ordered Ti<sub>3</sub>Ge<sub>0.5</sub>Si<sub>0.5</sub> in P-6m2, #187; OFR2; density of states within about 0.2 eV of the Fermi energy 0.870 states/eV per atom
LaPtAlO<sub>6</sub> in P312, #149, biaxially strained by -1% in the (10-10) plane; DFT-r2SCAN; density of states within about 0.2 eV of the Fermi energy 0.882 states/eV per atom; total energy per atom referenced to zero strain 1.854 meV/atom; average in-plane normal stress (+ tensile, − compressive) -2.158 GPa
TiTaWCo in F-43m, #216; DFT-PBEsol; density of states within about 0.2 eV of the Fermi energy 0.477 states/eV per atom; mean carrier speed at the Fermi energy 2.992 10⁵ m/s; polycrystalline shear modulus in the Voigt-Reuss-Hill approximation 98.23 GPa; polycrystalline Young's modulus (Hill) 257.1 GPa; C11 378.1 GPa; C12 147.1 GPa
LaCu<sub>2</sub>GaGe in P4/nmm, #129; DFT-HSE06; density of states within about 0.2 eV of the Fermi energy 0.332 states/eV per atom
L12 FePd<sub>3</sub>, uniaxial strain ∥ [110]: -0.8%; DFT-r2SCAN; density of states within about 0.2 eV of the Fermi energy 0.545 states/eV per atom; mean carrier speed at the Fermi energy 3.737 10⁵ m/s; spin polarisation near the Fermi level -49.18 %; maximum local spin moment 3.577 μB; total energy per atom referenced to zero strain 0.612 meV/atom; tension-positive uniaxial stress -1.737 GPa; vs measured: unstrained FePd3 (ordered AuCu3 type, Pm-3m): ordered moment = 2.73 μB (for Fe)
MgNbGa2 in P4/mmm, on the lattice of MgZrGa2; DFT-r2SCAN; density of states within about 0.2 eV of the Fermi energy 0.493 states/eV per atom; mean carrier speed at the Fermi energy 5.753 10⁵ m/s
Zr3Sn in Cmcm, (001) surface, 10.3 Å film; LDA (VWN); density of states within about 0.2 eV of the Fermi energy 1.335 states/eV per atom
PbSi7 in Cm; optB86b-vdW; density of states within about 0.2 eV of the Fermi energy 0.040 states/eV per atom
Ti<sub>2</sub>MnIr<sub>2</sub>PdAl<sub>2</sub> in P-4m2, #115, biaxially strained by +2.4% in the (001) plane; DFT-PBEsol; density of states within about 0.2 eV of the Fermi energy 0.366 states/eV per atom; average in-plane normal stress (+ tensile, − compressive) 5.705 GPa
FeRhCu2 in I-4m2; DFT-r2SCAN; density of states within about 0.2 eV of the Fermi energy 0.479 states/eV per atom; mean carrier speed at the Fermi energy 4.506 10⁵ m/s; spin polarisation near the Fermi level -38.01 %; maximum local spin moment 3.304 μB
SrMgAgAl<sub>2</sub> in Imm2, #44; HSE12s; density of states within about 0.2 eV of the Fermi energy 0.435 states/eV per atom
Rh in P6<sub>3</sub>/mmc, #194, biaxially strained by +1% in the (0001) plane; r2SCAN+SOC; density of states within about 0.2 eV of the Fermi energy 1.476 states/eV per atom; mean carrier speed at the Fermi energy 4.046 10⁵ m/s; total energy per atom referenced to zero strain 4.827 meV/atom; average in-plane normal stress (+ tensile, − compressive) 5.303 GPa
3R-NbS<sub>2</sub>; r2SCAN+rVV10 (remark: doubtful: the average over energy may be far from the value at the Fermi level itself, and can even change the other way); density of states within about 0.2 eV of the Fermi energy 0.917 states/eV per atom
TiGe in Pnma, #62; BLYP; density of states within about 0.2 eV of the Fermi energy 0.346 states/eV per atom
ZrNb<sub>3</sub>C<sub>3</sub> in R3m, #160, under 4.5 GPa; DFT-r2SCAN (remark: doubtful: the average over energy may be far from the value at the Fermi level itself, and can even change the other way); density of states within about 0.2 eV of the Fermi energy 0.623 states/eV per atom
rock-salt InN; vdW-DF3-opt2; density of states within about 0.2 eV of the Fermi energy 0.048 states/eV per atom
MnAl2B2 in P4/mbm; PBEsol+SOC; density of states within about 0.2 eV of the Fermi energy 0.554 states/eV per atom; maximum local spin moment 0.770 μB; magnitude of the largest atomic orbital magnetic moment 0.040 μB
Ca<sub>4</sub>Pt<sub>2</sub>FeNiN<sub>2</sub> in I4/mmm, #139, +1.6% (001) biaxial strain, out-of-plane dimension fixed; DFT-PBEsol; density of states within about 0.2 eV of the Fermi energy 0.375 states/eV per atom; spin polarisation near the Fermi level -13.97 %; maximum local spin moment 1.303 μB; total energy per atom referenced to zero strain 4.894 meV/atom; average in-plane normal stress (+ tensile, − compressive) 2.792 GPa
In<sub>2</sub>B<sub>3</sub>N<sub>3</sub>P<sub>2</sub> in R3m, #160; rev-vdW-DF2; density of states within about 0.2 eV of the Fermi energy 0.183 states/eV per atom
HfMoP in P-62m; DFT (LDA); density of states within about 0.2 eV of the Fermi energy 0.388 states/eV per atom
Pt<sub>3</sub>GeS<sub>4</sub> in Pmm2, #25; HISS (remark: doubtful: it relaxed to a cell whose proportions differ from the given one's by over 8%); density of states within about 0.2 eV of the Fermi energy 0.405 states/eV per atom
TaSn in I4/mmm, #139, in the VSn lattice; DFT-r2SCAN; density of states within about 0.2 eV of the Fermi energy 0.761 states/eV per atom; mean carrier speed at the Fermi energy 4.021 10⁵ m/s
TiNb2Si2C5 in P3m1, on the lattice of ZrNb2Si2C5; DFT (LDA); density of states within about 0.2 eV of the Fermi energy 0.392 states/eV per atom
AuCu3-type YPd<sub>3</sub>; WC; density of states within about 0.2 eV of the Fermi energy 0.545 states/eV per atom; mean carrier speed at the Fermi energy 4.203 10⁵ m/s
Mo4AlGeC2 in P-6m2, on the lattice of Nb4AlGeC2; DFT-r2SCAN; density of states within about 0.2 eV of the Fermi energy 0.585 states/eV per atom; polycrystalline shear modulus in the Voigt-Reuss-Hill approximation 75.53 GPa; polycrystalline Young's modulus (Hill) 191.6 GPa; C11 231.4 GPa; C12 73.67 GPa; C13 97.34 GPa
Zr<sub>2</sub>SSe<sub>2</sub>Te in Pm, #6; BEEF-vdW; density of states within about 0.2 eV of the Fermi energy 0.099 states/eV per atom
ScNi<sub>2</sub>Sb in Fm-3m, #225; DFT (LDA); density of states within about 0.2 eV of the Fermi energy 0.469 states/eV per atom; mean carrier speed at the Fermi energy 3.731 10⁵ m/s
(101) Ba<sub>2</sub>Rh surface in P4<sub>2</sub>/mnm, #136, film thickness 7.7 Å; DFT (LDA); density of states within about 0.2 eV of the Fermi energy 0.947 states/eV per atom
SrNiPb3 in I4mm; r2SCAN-L; density of states within about 0.2 eV of the Fermi energy 0.411 states/eV per atom
SrCo<sub>4</sub>P<sub>3</sub> in P4/mmm, #123, in the SrRh<sub>4</sub>P<sub>3</sub> lattice; optB86b-vdW; density of states within about 0.2 eV of the Fermi energy 0.860 states/eV per atom
CoPt3 in I4/mmm; DFT (LDA); density of states within about 0.2 eV of the Fermi energy 1.296 states/eV per atom; mean carrier speed at the Fermi energy 3.241 10⁵ m/s; spin polarisation near the Fermi level -16.80 %; polycrystalline shear modulus in the Voigt-Reuss-Hill approximation 107.7 GPa; polycrystalline Young's modulus (Hill) 287.1 GPa; C11 384.2 GPa
Ca2Sn2AsP in P4mm, (110) surface, 8.9 Å film; WC; density of states within about 0.2 eV of the Fermi energy 0.194 states/eV per atom